Calculated properties

Q: What does r2SCAN + spin-orbit coupling give for Zr3CoAl3Ge2 (P-62m)?
A: The spin magnetisation is 0.11 T.

Task: estimate the r2SCAN + spin-orbit coupling result for CoTi2Te4 (C2/m).
Answer: spin magnetisation 0.21 T

Q: What does r2SCAN + spin-orbit coupling give for Ti2CrIr2AuAl2 (P-4m2)?
A: The spin magnetisation is 0.11 T.

Q: What does r2SCAN + spin-orbit coupling give for MnNi4Ir (Cmmm)?
A: The spin magnetisation is 1.10 T.

Task: estimate the r2SCAN + spin-orbit coupling result for GdCrO4 (I4122).
Answer: spin magnetisation 1.14 T
Experiment gives GdCrO4 (I41/amd) a saturation moment per atom of 1.312 μB (powder, 4 K, SQUID magnetometry at 9 T).

Task: estimate the r2SCAN + spin-orbit coupling result for C12H18MnO14S2 (P-1).
Answer: spin magnetisation 0.13 T

Task: estimate the r2SCAN + spin-orbit coupling result for V2NiPd8 (C2/m).
Answer: spin magnetisation 0.18 T

Q: What does r2SCAN + spin-orbit coupling give for Zr2FeCo6 (C2/m)?
A: The spin magnetisation is 1.06 T.

Q: What does r2SCAN + spin-orbit coupling give for MoMnSi (P-62m)?
A: The spin magnetisation is 0.28 T.

Task: estimate the r2SCAN + spin-orbit coupling result for NaCrVCl6 (P-31c).
Answer: spin magnetisation 0.34 T

Task: estimate the r2SCAN + spin-orbit coupling result for TaCoP (Pnma).
Answer: spin magnetisation 0.23 T

Q: What does r2SCAN + spin-orbit coupling give for SrFeCoSi2 (I-4m2)?
A: The spin magnetisation is 0.08 T.

Task: estimate the r2SCAN + spin-orbit coupling result for LiTiV2O6 (P1).
Answer: spin magnetisation 0.35 T

Q: What does r2SCAN + spin-orbit coupling give for Sr2MnNi3Ge4 (P-4m2)?
A: The spin magnetisation is 0.21 T.

Task: estimate the r2SCAN + spin-orbit coupling result for FeNi4 (I4/m).
Answer: spin magnetisation 1.26 T
Experimentally, FeNi4 (Fm-3m) has a saturation magnetisation of 1.04 T (298 K).

Q: What does r2SCAN + spin-orbit coupling give for KGeVSe3 (P21/m)?
A: The spin magnetisation is 0.16 T.